In the gas phase, Hg has an ionization energy of 10.44 eV as a free atom.

In the gas phase, Ni has an ionization energy of 7.64 eV as a free atom.

What is the ionization energy of Co? It is 7.88 eV.

The ionization energy of Po is 8.42 eV.

For In, the ionization energy is 5.79 eV.

For Si, the ionization energy is 8.15 eV.

Hf has an ionization energy of 6.83 eV.

For Fr, the ionization energy is 4.07 eV.

The ionization energy of H is 13.60 eV.

What is the ionization energy of Sm? It is 5.64 eV.